At the rVV10 level, C4H6N6O3 in C2/c (-1.2% biaxial strain in the (001) plane) shows a volume per atom of 9.4 Å³ per atom. Experimentally, unstrained C4H6N6O3 (C2/c) has a volume of 9.76 Å³/atom (100 K, diffraction). According to r2SCAN+D4, In3Ga2P4Sb in R3m (+1.6% biaxial strain in the (0001) plane) has a volume per atom of 25.5 Å³ per atom.